Simulation summary

Q: What does PBEsol + spin-orbit coupling give for tetragonal Zr2Ir (I4/mcm)?
A: The superconducting transition temperature for μ* = 0.10 is 16 K and the superconducting transition temperature for μ* = 0.16 is 13 K.

Q: What does LDA give for black P (Cmce) (sheared by +1.5% between the [100] and [001] axes)?
A: The min. optical phonon freq. at Γ (imag. as negative) is 107.1 cm⁻¹.

Task: estimate the HSE result for rhombohedral Mg2MnPuO6 (R3).
Answer: maximum absolute site-projected moment within Pu spheres 3.55 μB and maximum absolute site-projected moment within Mn spheres 2.79 μB

Q: What does r²SCAN give for rhombohedral Sc2Ti3Zn2 (R3m)?
A: The ⟨V_Bader⟩(Sc) is 12.4 Å^3, the ⟨V_Bader⟩(Ti) is 17.8 Å^3 and the ⟨V_Bader⟩(Zn) is 23.8 Å^3.

Q: What does r²SCAN give for a (0 1 0)-oriented surface of alpha-V2C (V2C-terminated, with V2C beneath)?
A: The out-of-plane displacement of outer carbon atoms (positive away from the slab centre) is 0.01 angstrom and the out-of-plane displacement of outer vanadium atoms (positive away from the slab centre) is -0.21 angstrom.

Task: estimate the PBEsol + spin-orbit coupling result for hexagonal BaPtSb (P-6m2).
Answer: ħΩ_p 4.2 eV, rms Fermi velocity 0.50 ×10⁶ m/s, logarithmic average phonon frequency ω_log 7.0 meV, α²F(ω)/ω-weighted RMS phonon energy 8.8 meV, λ⟨(ħω)²⟩ 67 meV² and phonon energy at 50% of the integrated e-ph coupling strength λ 6.2 meV

Q: What does HSE give for a carbon-on-phosphorus substitution in tetragonal In2AsP (P-4m2)?
A: The acceptor ionization energy (0/−1) is 0.02 eV and the (0/−1) charge transition level below the CBM is 0.86 eV.

Q: What does r²SCAN give for tetragonal La2Ir3ZnSn4 (P-4m2)?
A: The real part of the relative permittivity at 633 nm is -1.3 and the absorptive part ε2 of the complex permittivity for 633 nm light is 14.

Q: What does r²SCAN give for ScGaAl (Immm)?
A: The 3d orbital population per Sc atom (occupied states) is 2.0, the scandium 3d band centre (filled states only, Fermi level at zero) is -1.86 eV, the 4s orbital population per Ga atom (occupied states) is 1.0, the gallium 4s band centre (filled states only, Fermi level at zero) is -7.40 eV, the 4p orbital population per Ga atom (occupied states) is 2.4 and the gallium 4p band centre (filled states only, Fermi level at zero) is -3.42 eV.

Task: estimate the r2SCAN+U+rVV10 result for monoclinic TlMgVCl6 (C2/c).
Answer: NV (300 K) 2e+20 per cm³, energy offset ΔE to the next same-spin valence band 0.00 eV and energy distance to the opposite-spin VBM 0.30 eV

Task: estimate the r²SCAN result for orthorhombic FrK2PtO2 (Pnnm).
Answer: platinum site moment 0.40 μB and oxygen site moment 0.21 μB

Task: estimate the TM result for tetragonal Mn2IrPtSn2 (P-4m2) (remark: doubtful).
Answer: magnetic moment per atom 1.19 μB/atom
Experiment gives MnPt0.5Ir0.5Sn (alloy, cubic half-Heusler, F-43m) a saturation moment per atom of 0.9267 μB (5 K, SQUID-VSM isothermal magnetisation).

Task: estimate the PBEsol+SOC result for tetragonal MnFeGe2 (P4/mmm).
Answer: density of states N(E) averaged over approximately EF ± 0.2 eV 0.775 states/eV per atom, maximum atom-resolved spin moment 0.836 μB and maximum absolute local orbital moment 0.015 μB

Q: What does r²SCAN give for tetragonal La2Ni3ZnSn4 (P-4m2)?
A: The 5d orbital population per La atom (occupied states) is 2.3, the lanthanum 5d band centre (filled states only, Fermi level at zero) is -2.38 eV, the 4f orbital population per La atom (occupied states) is 0.2, the lanthanum 4f band centre (filled states only, Fermi level at zero) is -1.54 eV, the 3d orbital population per Ni atom (occupied states) is 8.9 and the nickel 3d band centre (filled states only, Fermi level at zero) is -1.71 eV.

Q: What does HSE give for trigonal ZrW2O8 (P-3m1)?
A: The calculated min. direct gap is 5.10 eV, the calculated electronic band gap Eg with SOC included is 4.97 eV and the calculated Eg^dir (with SOC) is 4.97 eV.
In the lab, ZrW2O8 (P213) shows an optical gap of 4.0 eV (at an unstated temperature). In the lab, ZrW2O8 (P213) shows a band gap of 4.0 eV (powder).

Task: estimate the TM result for cubic Ca6SnS8 (Fm-3m).
Answer: average volume per atom 24.0 Å^3/atom

Task: estimate the r²SCAN result for tetragonal NiPd2Cu (P4/mmm).
Answer: average interband ε₂ between 800 and 2500 nm 42

Q: What does optB86b-vdW give for monoclinic La5Se7 (C2/m)?
A: The average volume per atom is 29.7 Å^3/atom.

Task: estimate the r2SCAN+rVV10 result for monoclinic Cs2Sn2Se2S (C2/m).
Answer: selenium electric field gradient (Vzz) -18.3 ×10²¹ V/m², (Vxx − Vyy)/Vzz at the Se site 0.59, sulfur electric field gradient (Vzz) 15.9 ×10²¹ V/m², (Vxx − Vyy)/Vzz at the S site 0.15, S quadrupolar coupling constant CQ (absolute value) 26.6 MHz and S NQR frequency ν_NQR (highest line) 13.4 MHz

Task: estimate the r²SCAN result for CdSeO3 (Pnma).
Answer: formation energy per atom -1.12 eV atom⁻¹
Experiment gives CdSeO3 (phase not stated) a formation enthalpy of -137.5 kcal/mol (298 K).

Task: estimate the r2SCAN+rVV10 with HSE06 band edges result for copper at an interstitial site in ZB InP (under the most favorable growth conditions for the defect).
Answer: midgap formation energy 1.02 eV

Task: estimate the r²SCAN result for a tin-on-arsenic substitution (4-fold site) in orthorhombic Ba3PAs (Cmmm) (site fraction 1/6).
Answer: total spin moment per cell 1 μB and maximum atom-resolved spin moment 0.455 μB

Task: estimate the HSE result for monoclinic KTlGe2H6 (Pm).
Answer: density ρ 3.672 g/cm3, mean distance to the closest neighbouring atom 1.842 angstrom, unit cell dimension a 4.950 angstrom, b lattice parameter 5.425 angstrom, c-axis lattice parameter 7.037 angstrom and interaxial angle β in the conventional cell 109.2 °

Task: estimate the r²SCAN result for orthorhombic Zr4IrC2 (Cmcm).
Answer: average volume per atom 16.3 Å^3/atom

Task: estimate the r²SCAN result for tetragonal CaAg2GeTe4 (I-42m).
Answer: formation energy per atom -0.48 eV atom⁻¹

Q: What does r2SCAN+U give for triclinic Na4NiTeO6 (P-1)?
A: The C45 is -6.3 GPa, the C46 is 0.7 GPa and the C56 is 4.2 GPa.

Q: What does G0W0 with the Bethe-Salpeter equation (from r2SCAN) give for double perovskite La2MgSnO6?
A: The lowest direct exciton energy (G0W0+BSE) is 6.28 eV and the calculated exciton binding energy included in the optical gap is 0.56 eV.

Task: estimate the r²SCAN result for orthorhombic Ti5WMn6 (Cmmm).
Answer: (ρλ)_max (worst transport axis) 10.7 ×10⁻¹⁶ Ω m² and degree of spin polarization of the current -31 %

Q: What does DSH give for monoclinic HgS (C2)?
A: The calculated bandgap energy is 2.15 eV.
In experiments on HgS (cinnabar (alpha), P3121), the band gap is 2.1 eV (direct).

Task: estimate the optB86b-vdW result for M'-YTaO4 (P2/c).
Answer: formation energy per atom -3.47 eV atom⁻¹
Measurements on it find a formation enthalpy of -2067 kJ/mol (M' monoclinic, powder, 298 K, oxide melt solution calorimetry with literature oxide enthalpies).

Q: What does r2SCAN+rVV10 give for Zn5In2Te8 (I-4m2)?
A: The centre of gravity of the occupied Te 5s states with respect to the top of the valence band is -11.00 eV, the 5p orbital population per Te atom (occupied states) is 4.8 and the centre of gravity of the occupied Te 5p states with respect to the top of the valence band is -2.36 eV.

Q: What does r²SCAN give for tetragonal Sc3Ir2Zn (P4/mmm)?
A: The free-carrier plasma frequency is 3.71 eV, the rms Fermi velocity ⟨v_F²⟩^(1/2) is 5.79 ×10⁵ m/s, the product of resistivity and mean free path is 21.8 ×10⁻¹⁶ Ω m², the smallest principal plasma frequency is 3.38 eV, the ωp,max is 4.29 eV and the resistivity × MFP along the best axis is 17.2 ×10⁻¹⁶ Ω m².